Calculated properties

Sr₂ZrAlO₆ in No. 225 | GGA-PBEsol | minimum optical phonon frequency ω_min at the Γ point (imaginary modes negative): 47.92 cm⁻¹ | αV/3 (300 K): 7.959 ×10⁻⁶ K⁻¹ | mode-averaged Grüneisen parameter at room temperature: 1.410 | CP(T = 300 K): 207.0 J/(mol K) | entropy S at T = 298.15 K: 231.1 J/(mol K)
MgRh₂In in No. 225 | PET-OMAD-S (machine-learned potential) | minimum optical phonon frequency ω_min at the Γ point (imaginary modes negative): 161.2 cm⁻¹ | αV/3 (300 K): 10.70 ×10⁻⁶ K⁻¹ | mode-averaged Grüneisen parameter at room temperature: 1.857 | CP(T = 300 K): 94.88 J/(mol K) | entropy S at T = 298.15 K: 126.76 J/(mol K)
Rh₂CuGa in No. 225 | PET-OMAD-S (machine-learned potential) | minimum optical phonon frequency ω_min at the Γ point (imaginary modes negative): 173.5 cm⁻¹ | αV/3 (300 K): 11.44 ×10⁻⁶ K⁻¹ | mode-averaged Grüneisen parameter at room temperature: 2.262 | CP(T = 300 K): 96.08 J/(mol K) | entropy S at T = 298.15 K: 128.88 J/(mol K)
AuCu3-type YTl3 in Pm-3m | PET-OMAD-S (machine-learned potential) | minimum optical phonon frequency ω_min at the Γ point (imaginary modes negative): 60.39 cm⁻¹ | αV/3 (300 K): 19.98 ×10⁻⁶ K⁻¹ | mode-averaged Grüneisen parameter at room temperature: 2.014 | CP(T = 300 K): 102.12 J/(mol K) | entropy S at T = 298.15 K: 210.72 J/(mol K)
MgSO₄ in No. 141 | r²SCAN | minimum optical phonon frequency ω_min at the Γ point (imaginary modes negative): 109.5 cm⁻¹ | αV/3 (300 K): 14.24 ×10⁻⁶ K⁻¹ | in-plane (⊥ c) coefficient of linear thermal expansion at room temperature: 18.63 ×10⁻⁶ K⁻¹ | c-axis coefficient of thermal expansion (CTE) at room temperature: 5.451 ×10⁻⁶ K⁻¹ | mode-averaged Grüneisen parameter at room temperature: 1.554 | CP(T = 300 K): 98.34 J/(mol K); vs lab value: MgSO4 (Cmcm): linear thermal expansion coefficient = 12.5 10⁻⁶/K (300 K, neutron powder diffraction), linear thermal expansion coefficient = 24.3 10⁻⁶/K (along c, 300 K, neutron powder diffraction); MgSO4 (phase not stated): heat capacity = 96.5 J/(mol K) (298 K)
Na₂CdPb in No. 216 | GGA-PBEsol | minimum optical phonon frequency ω_min at the Γ point (imaginary modes negative): 81.58 cm⁻¹ | αV/3 (300 K): 35.06 ×10⁻⁶ K⁻¹ | mode-averaged Grüneisen parameter at room temperature: 1.795 | CP(T = 300 K): 103.44 J/(mol K) | entropy S at T = 298.15 K: 186.88 J/(mol K)
MnFe in No. 187 | r²SCAN | minimum optical phonon frequency ω_min at the Γ point (imaginary modes negative): 200.8 cm⁻¹ | αV/3 (300 K): 7.887 ×10⁻⁶ K⁻¹ | in-plane (⊥ c) coefficient of linear thermal expansion at room temperature: 5.692 ×10⁻⁶ K⁻¹ | c-axis coefficient of thermal expansion (CTE) at room temperature: 12.28 ×10⁻⁶ K⁻¹ | mode-averaged Grüneisen parameter at room temperature: 1.972 | CP(T = 300 K): 46.98 J/(mol K)
Cu₂AgAlS₄ in No. 121 | PET-OMAD-S (machine-learned potential) | minimum optical phonon frequency ω_min at the Γ point (imaginary modes negative): 65.52 cm⁻¹ | αV/3 (300 K): 2.068 ×10⁻⁶ K⁻¹ | mode-averaged Grüneisen parameter at room temperature: 0.256 | CP(T = 300 K): 179.36 J/(mol K) | entropy S at T = 298.15 K: 245.68 J/(mol K)
MoPt in Pmma | PET-OMAD-S (machine-learned potential) | minimum optical phonon frequency ω_min at the Γ point (imaginary modes negative): 95.73 cm⁻¹ | αV/3 (300 K): 6.586 ×10⁻⁶ K⁻¹ | mode-averaged Grüneisen parameter at room temperature: 2.151 | CP(T = 300 K): 47.86 J/(mol K) | entropy S at T = 298.15 K: 65.50 J/(mol K)
LaWN₃ in No. 11 | GGA-PBEsol | minimum optical phonon frequency ω_min at the Γ point (imaginary modes negative): 59.78 cm⁻¹ | αV/3 (300 K): 10.16 ×10⁻⁶ K⁻¹ | mode-averaged Grüneisen parameter at room temperature: 1.358 | CP(T = 300 K): 95.10 J/(mol K) | entropy S at T = 298.15 K: 113.15 J/(mol K)
4H-SiC | PET-OMAD-S (machine-learned potential) | minimum optical phonon frequency ω_min at the Γ point (imaginary modes negative): 186.1 cm⁻¹ | αV/3 (300 K): 2.358 ×10⁻⁶ K⁻¹ | in-plane (⊥ c) coefficient of linear thermal expansion at room temperature: 2.021 ×10⁻⁶ K⁻¹ | c-axis coefficient of thermal expansion (CTE) at room temperature: 3.032 ×10⁻⁶ K⁻¹ | mode-averaged Grüneisen parameter at room temperature: 0.686 | CP(T = 300 K): 27.42 J/(mol K); vs lab value: linear thermal expansion coefficient = 4 10⁻⁶/K (4H), linear thermal expansion coefficient = 4.2 10⁻⁶/K (4H, in the basal plane), linear thermal expansion coefficient = 4.68 10⁻⁶/K (4H, along c), heat capacity = 27.6 J/(mol K) (4H, 298 K); SiC (phase not stated): Grüneisen parameter = 0.76 (high-temperature value, thermal expansion)
ScPdNiGa in F-43m | r²SCAN | minimum optical phonon frequency ω_min at the Γ point (imaginary modes negative): 106.8 cm⁻¹ | αV/3 (300 K): 15.26 ×10⁻⁶ K⁻¹ | mode-averaged Grüneisen parameter at room temperature: 2.436 | CP(T = 300 K): 99.60 J/(mol K) | entropy S at T = 298.15 K: 147.04 J/(mol K)
half-Heusler TiIrAs in No. 216 | PET-OMAD-S (machine-learned potential) | minimum optical phonon frequency ω_min at the Γ point (imaginary modes negative): 189.5 cm⁻¹ | αV/3 (300 K): 9.438 ×10⁻⁶ K⁻¹ | mode-averaged Grüneisen parameter at room temperature: 2.109 | CP(T = 300 K): 70.56 J/(mol K) | entropy S at T = 298.15 K: 92.16 J/(mol K)
HfGeSi2O8 in Immm | PET-OMAD-S (machine-learned potential) | minimum optical phonon frequency ω_min at the Γ point (imaginary modes negative): 30.43 cm⁻¹ | αV/3 (300 K): 4.665 ×10⁻⁶ K⁻¹ | mode-averaged Grüneisen parameter at room temperature: 1.166 | CP(T = 300 K): 204.1 J/(mol K) | entropy S at T = 298.15 K: 169.3 J/(mol K)
ordered Ge₀.₅Sn₀.₅O₂ in No. 65 | r²SCAN | minimum optical phonon frequency ω_min at the Γ point (imaginary modes negative): 133.1 cm⁻¹ | αV/3 (300 K): 4.068 ×10⁻⁶ K⁻¹ | mode-averaged Grüneisen parameter at room temperature: 0.998 | CP(T = 300 K): 53.64 J/(mol K) | entropy S at T = 298.15 K: 47.61 J/(mol K)
ordered Sc₀.₇₅Al₀.₂₅N in No. 65 | r²SCAN | minimum optical phonon frequency ω_min at the Γ point (imaginary modes negative): 182.4 cm⁻¹ | αV/3 (300 K): 8.560 ×10⁻⁶ K⁻¹ | mode-averaged Grüneisen parameter at room temperature: 1.988 | CP(T = 300 K): 37.50 J/(mol K) | entropy S at T = 298.15 K: 29.74 J/(mol K)
TiSiO₄ in No. 13 | PET-OMAD-S (machine-learned potential) | minimum optical phonon frequency ω_min at the Γ point (imaginary modes negative): 172.9 cm⁻¹ | αV/3 (300 K): 5.842 ×10⁻⁶ K⁻¹ | mode-averaged Grüneisen parameter at room temperature: 1.421 | CP(T = 300 K): 101.10 J/(mol K) | entropy S at T = 298.15 K: 73.74 J/(mol K)
SnSi₅C₆ in No. 156 | PET-OMAD-S (machine-learned potential) | minimum optical phonon frequency ω_min at the Γ point (imaginary modes negative): 88.94 cm⁻¹ | αV/3 (300 K): 2.575 ×10⁻⁶ K⁻¹ | mode-averaged Grüneisen parameter at room temperature: 0.688 | CP(T = 300 K): 178.1 J/(mol K) | entropy S at T = 298.15 K: 141.6 J/(mol K)
WAl in Fd-3m | r²SCAN | minimum optical phonon frequency ω_min at the Γ point (imaginary modes negative): 157.4 cm⁻¹ | αV/3 (300 K): 6.976 ×10⁻⁶ K⁻¹ | mode-averaged Grüneisen parameter at room temperature: 1.818 | CP(T = 300 K): 45.60 J/(mol K) | entropy S at T = 298.15 K: 54.88 J/(mol K)
HfCu2Zn in Fm-3m | PET-OMAD-S (machine-learned potential) | minimum optical phonon frequency ω_min at the Γ point (imaginary modes negative): 140.6 cm⁻¹ | αV/3 (300 K): 14.36 ×10⁻⁶ K⁻¹ | mode-averaged Grüneisen parameter at room temperature: 2.037 | CP(T = 300 K): 98.24 J/(mol K) | entropy S at T = 298.15 K: 151.88 J/(mol K)
ilmenite-type CuVO₃ in No. 148 | GGA-PBEsol | minimum optical phonon frequency ω_min at the Γ point (imaginary modes negative): 125.1 cm⁻¹ | αV/3 (300 K): 12.78 ×10⁻⁶ K⁻¹ | mode-averaged Grüneisen parameter at room temperature: 1.977 | CP(T = 300 K): 98.90 J/(mol K) | entropy S at T = 298.15 K: 97.85 J/(mol K)
Y₂PtCu in No. 225 | GGA-PBEsol | minimum optical phonon frequency ω_min at the Γ point (imaginary modes negative): 65.77 cm⁻¹ | αV/3 (300 K): 12.27 ×10⁻⁶ K⁻¹ | mode-averaged Grüneisen parameter at room temperature: 1.838 | CP(T = 300 K): 101.08 J/(mol K) | entropy S at T = 298.15 K: 181.40 J/(mol K)
Ti₆PdIn in No. 200 | GGA-PBEsol | minimum optical phonon frequency ω_min at the Γ point (imaginary modes negative): 119.0 cm⁻¹ | αV/3 (300 K): 10.18 ×10⁻⁶ K⁻¹ | mode-averaged Grüneisen parameter at room temperature: 1.645 | CP(T = 300 K): 196.32 J/(mol K) | entropy S at T = 298.15 K: 252.80 J/(mol K)
ordered Hf₀.₅Ti₀.₅RuO₄ in No. 35 | PET-OMAD-S (machine-learned potential) | minimum optical phonon frequency ω_min at the Γ point (imaginary modes negative): 96.28 cm⁻¹ | αV/3 (300 K): 3.967 ×10⁻⁶ K⁻¹ | mode-averaged Grüneisen parameter at room temperature: 0.967 | CP(T = 300 K): 115.86 J/(mol K) | entropy S at T = 298.15 K: 112.20 J/(mol K)
Ga₃AlBP₅ in No. 44 | GGA-PBEsol | minimum optical phonon frequency ω_min at the Γ point (imaginary modes negative): 78.44 cm⁻¹ | αV/3 (300 K): 3.660 ×10⁻⁶ K⁻¹ | mode-averaged Grüneisen parameter at room temperature: 0.558 | CP(T = 300 K): 207.7 J/(mol K) | entropy S at T = 298.15 K: 232.9 J/(mol K)
BaS in P63/mmc | GGA-PBEsol | minimum optical phonon frequency ω_min at the Γ point (imaginary modes negative): 81.06 cm⁻¹ | αV/3 (300 K): 13.88 ×10⁻⁶ K⁻¹ | in-plane (⊥ c) coefficient of linear thermal expansion at room temperature: 14.07 ×10⁻⁶ K⁻¹ | c-axis coefficient of thermal expansion (CTE) at room temperature: 13.51 ×10⁻⁶ K⁻¹ | mode-averaged Grüneisen parameter at room temperature: 1.447 | CP(T = 300 K): 48.80 J/(mol K); vs lab value: BaS (Fm-3m): heat capacity = 49.4 J/(mol K) (298.15 K); BaS (cubic, Fm-3m): linear thermal expansion coefficient = 12 10⁻⁶/K (298 to 1273 K)
RuB in No. 71 | PET-OMAD-S (machine-learned potential) | minimum optical phonon frequency ω_min at the Γ point (imaginary modes negative): 200.6 cm⁻¹ | αV/3 (300 K): 4.445 ×10⁻⁶ K⁻¹ | mode-averaged Grüneisen parameter at room temperature: 1.237 | CP(T = 300 K): 37.14 J/(mol K) | entropy S at T = 298.15 K: 34.66 J/(mol K)
YRhTe in No. 216 | r²SCAN | minimum optical phonon frequency ω_min at the Γ point (imaginary modes negative): 135.7 cm⁻¹ | αV/3 (300 K): 10.77 ×10⁻⁶ K⁻¹ | mode-averaged Grüneisen parameter at room temperature: 1.969 | CP(T = 300 K): 73.38 J/(mol K) | entropy S at T = 298.15 K: 111.54 J/(mol K)
MoGe in No. 129 | r²SCAN | minimum optical phonon frequency ω_min at the Γ point (imaginary modes negative): 161.9 cm⁻¹ | αV/3 (300 K): 7.979 ×10⁻⁶ K⁻¹ | mode-averaged Grüneisen parameter at room temperature: 1.857 | CP(T = 300 K): 47.46 J/(mol K) | entropy S at T = 298.15 K: 57.92 J/(mol K)
ordered AlP₀.₂₅As₀.₅Sb₀.₂₅ in No. 111 | r²SCAN | minimum optical phonon frequency ω_min at the Γ point (imaginary modes negative): 92.96 cm⁻¹ | αV/3 (300 K): 4.023 ×10⁻⁶ K⁻¹ | mode-averaged Grüneisen parameter at room temperature: 0.577 | CP(T = 300 K): 43.82 J/(mol K) | entropy S at T = 298.15 K: 53.24 J/(mol K)
rhombohedral BaTiO3 in R3m, at 5 GPa | GGA-PBEsol | minimum optical phonon frequency ω_min at the Γ point (imaginary modes negative): 128.7 cm⁻¹ | αV/3 (300 K): 3.705 ×10⁻⁶ K⁻¹ | in-plane (⊥ c) coefficient of linear thermal expansion at room temperature: 5.326 ×10⁻⁶ K⁻¹ | c-axis coefficient of thermal expansion (CTE) at room temperature: 0.463 ×10⁻⁶ K⁻¹ | mode-averaged Grüneisen parameter at room temperature: 0.660 | CP(T = 300 K): 100.80 J/(mol K); vs lab value: BaTiO3 (P4mm) at ambient pressure: linear thermal expansion coefficient = 6.2 10⁻⁶/K (single crystal, along c, 277 to 293 K); BaTiO3 (tetragonal perovskite, P4mm) at ambient pressure: Grüneisen parameter = 1 (293 K); BaTiO3 (tetragonal, P4mm) at ambient pressure: linear thermal expansion coefficient = 6.5 10⁻⁶/K (ceramic, below Tc), linear thermal expansion coefficient = 15.7 10⁻⁶/K (single crystal, in the basal plane, 293 K), heat capacity = 102 J/(mol K)
TiSiC₂ in No. 186 | PET-OMAD-S (machine-learned potential) | minimum optical phonon frequency ω_min at the Γ point (imaginary modes negative): 104.9 cm⁻¹ | αV/3 (300 K): 2.095 ×10⁻⁶ K⁻¹ | in-plane (⊥ c) coefficient of linear thermal expansion at room temperature: 7.540 ×10⁻⁶ K⁻¹ | c-axis coefficient of thermal expansion (CTE) at room temperature: -8.794 ×10⁻⁶ K⁻¹ | mode-averaged Grüneisen parameter at room temperature: 0.489 | CP(T = 300 K): 65.32 J/(mol K)